## AlPO₄ (aluminum phosphate) in Imm2
r²SCAN results
volume: 20.8 Å³/atom
experiment: AlPO4 (P3121): volume = 12.86 Å³/atom (diffraction)